DFT results

Task: estimate the optB86b-vdW result for 2H-WS2 in P63/mmc.
Answer: calculated smallest direct band-gap energy Eg,dir 1.80 eV
In experiments on WS2 (P63/mmc), the smallest direct gap is 1.97 eV (roughly, as the A exciton's energy, at an unstated temperature, by spectroscopic ellipsometry, on exfoliated multilayer flakes).

Q: What does HSE06 hybrid DFT give for CaSnO3 in Cmcm?
A: The calculated smallest direct band-gap energy Eg,dir is 4.33 eV, the calculated fundamental gap including spin–orbit effects is 4.33 eV and the calculated minimum vertical band gap in the presence of SOC is 4.33 eV.
Measurements on CaSnO3 (perovskite, Pnma) find an optical gap of 4.44 eV.

Q: What does HSE06 hybrid DFT give for trigonal BaCu₂GeSe₄ in P3₁21, no. 152?
A: The calculated smallest direct band-gap energy Eg,dir is 1.61 eV.
When it is measured, the band gap is 1.88 eV (powder).

Task: estimate the HSE06 hybrid DFT result for Ba2CuMnAl2F14 in C2/c.
Answer: calculated smallest direct band-gap energy Eg,dir 4.28 eV

Q: What does HSE06 hybrid DFT give for orthorhombic CrI₈Li₅ in Cmmm, no. 65?
A: The calculated smallest direct band-gap energy Eg,dir is 2.23 eV and the calculated fundamental gap including spin–orbit effects is 1.73 eV.

Task: estimate the HSE06 hybrid DFT result for cubic Ca₃FeO₁₂ScSi₃ in Ia3̄, no. 206.
Answer: calculated smallest direct band-gap energy Eg,dir 4.14 eV

Task: estimate the HSE06 hybrid DFT result for triclinic C₁₀H₈ClN₃O₂Zn in P1̄, no. 2.
Answer: calculated smallest direct band-gap energy Eg,dir 3.84 eV and calculated fundamental gap including spin–orbit effects 3.83 eV

Q: What does HSE06 hybrid DFT give for trigonal SSeZr in P3m1, no. 156?
A: The calculated smallest direct band-gap energy Eg,dir is 2.05 eV, the calculated fundamental gap including spin–orbit effects is 1.19 eV and the calculated minimum vertical band gap in the presence of SOC is 1.91 eV.
As measured, SSeZr (P-3m1) has a band gap of 1.46 eV (single crystal, n-type, approximate).

Q: What does r2SCAN meta-GGA give for orthorhombic Cu₂O₅Tm₂ in Pna2₁, no. 33 (remark: 4f levels left out)?
A: The calculated smallest direct band-gap energy Eg,dir is 1.48 eV.

Q: What does HSE06 hybrid DFT give for anti-K2NiF4-type Ca₄OP₂?
A: The calculated smallest direct band-gap energy Eg,dir is 2.30 eV and the calculated fundamental gap including spin–orbit effects is 2.04 eV.

Q: What does BEEF-vdW give for rock-salt BrNa in Fm3̄m, no. 225?
A: The calculated smallest direct band-gap energy Eg,dir is 4.23 eV.
When it is measured, the band gap is 7.1 eV.

Task: estimate the HSE06 hybrid DFT result for tetragonal AuNpO₆Rb₂ in I4/mmm, no. 139.
Answer: calculated smallest direct band-gap energy Eg,dir 2.26 eV, calculated fundamental gap including spin–orbit effects 1.95 eV and calculated minimum vertical band gap in the presence of SOC 1.95 eV